Computed values

Calculations on L12 MnNi3 (space group Pm-3m) (-1% uniaxial strain parallel to [110]) with r²SCAN yield a volume of 11.1 Å3/atom. When unstrained MnNi3 (Pm-3m) is measured, the volume is 11.60 Å³/atom (diffraction).
With r2SCAN and HSE06, we obtain for inverse spinel CuGa2O4 (space group Imma) a wavenumber ν̃ of the most intense IR line of 404 cm⁻¹, an infrared intensity IIR of the strongest IR-active phonon of 986 km/mol, an infrared intensity sum of 4285 km/mol and a maximum polar LO phonon wavenumber of 722 cm⁻¹.